Simulation summary

r²SCAN+U gives Sr3ZnCoO6 (P-1, #2) a mean atomic volume of 12.9 Å3/atom. Experimentally, Sr3ZnCoO6 (R-3c) has a volume of 13.04 Å³/atom (295 K, diffraction).
r²SCAN+U gives Fe8SiO12 (P21/m) a mean atomic volume of 10.6 Å3/atom.